Ca3GeSe2S2 [Cm] / r2SCAN+rVV10 / net moment 0.00 μB/atom
Fm-3m CdO(100) on Pm-3m SrTiO3(110), fit 2 / r2SCAN+rVV10 / work of separation 1.06 J/m² / shortest distance across 1.85 Å / interface dipole -1.10 eV
ZrTiPd [I4mm] / DFT-r2SCAN / mean Bader charge (Zr) 0.56 e / mean Bader charge (Ti) 0.92 e / mean Bader charge (Pd) -1.48 e
strontium titanium oxide [R-3, #148], +3% biaxial strain in the (10-10) plane, other dimensions held / DFT-HSE06 / calculated band gap 5.22 eV; vs lab value: unstrained SrTiO3 (Pm-3m): band gap 3.2 eV (powder, photoelectrochemical photocurrent spectrum)
Cd1 Cu2 Ge1 S3 Te1 [Cm, #8], iron-on-copper substitution (Fe_Cu), in the growth that favours it most / r2SCAN with HSE06 band edges / formation energy with Fermi level at valence band top (charge +1) -0.05 eV / formation energy with Fermi level at valence band top (charge 0) 0.87 eV / formation energy with Fermi level at valence band top (charge -1) 2.71 eV
Cu4 Si4 Ti3 [Immm, #71] / r2SCAN + spin-orbit coupling / magnetic anisotropy constant 0.0077 MJ/m³ / magnetic anisotropy energy 0.0024 meV per magnetic atom / spin magnetisation 0.10 T
C2 Cs1 O2 [C2/m, #12] / DFT-r2SCAN / field gradient Vzz (Cs) 2.97 ×10²¹ V/m² / field gradient's asymmetry (Cs) 0.87 / quadrupole coupling size (Cs) 0.247 MHz / highest NQR line (Cs) 0.049 MHz / field gradient Vzz (C) 3.45 ×10²¹ V/m² / field gradient's asymmetry (C) 0.43
Se2 Te1 [R-3m, #166] / r2SCAN+rVV10 (remark: has imaginary modes; without LO-TO splitting) / top optical phonon 221 cm-1
Ca1 Cu2 O3 [Cmmm, #65] / r2SCAN+U / energy of formation -1.61 eV/atom
LiBiO2 [P4/nmm] / DFT-r2SCAN / volume 16.8 Å³/atom; vs lab value: LiBiO2 (Ibam): volume 14.51 Å³/atom (diffraction)
Al1 B1 In1 P3 [P3m1, #156], on the lattice of InAlBAs3 / DFT-PBEsol / lowest optical phonon at the zone centre (negative if imaginary) 72.27 cm⁻¹
Al3 Ru5 Ta2 [P-1, #2], neutral ruthenium-site vacancy (V_Ru) (site 2 of 3), 30-atom cell / DFT-HSE06 / density of states within about 0.4 eV of the Fermi level 0.337 states/eV per atom
Ca5Si2N6 [C2/c], holes / r2SCAN + spin-orbit coupling / Seebeck coefficient at 900 K (doping 1e+18 per cm³) 706 μV/K / Seebeck coefficient at 900 K (doping 1e+19 per cm³) 508 μV/K / Seebeck coefficient at 900 K (doping 1e+20 per cm³) 312 μV/K / Seebeck coefficient at 900 K (doping 1e+21 per cm³) 131 μV/K
Ba6 Ge1 O2 Si1 [I-42m, #121], +1.5% uniaxial strain along [110] / HSE12s / calculated smallest direct gap 0.244 eV
Li2 Nb2 S3 Se1 [P3m1, #156] / DFT-r2SCAN / mean phonon frequency (Li) 276 cm-1 / mean phonon frequency (Nb) 217 cm-1 / mean phonon frequency (Se) 184 cm-1 / mean phonon frequency (S) 292 cm-1
Al12 Y1 [Fm-3m, #225] / DFT-PBEsol / density of states within about 0.4 eV of the Fermi level 0.227 states/eV per atom / elastic constant C11 53.49 GPa / elastic constant C12 53.45 GPa / elastic constant C44 33.90 GPa